Computed values

At the r²SCAN level, tetragonal Ba$_3$In$_2$O$_6$ (I4/mmm) shows an equilibrium volume at 300 K of 17.64 Å^3/atom, a density at 300 K of 6.31 g/cc and a static bulk modulus of 100 GPa. Experimentally, Ba3In2O6 (I4/mmm) has a volume of 17.33 Å³/atom (diffraction).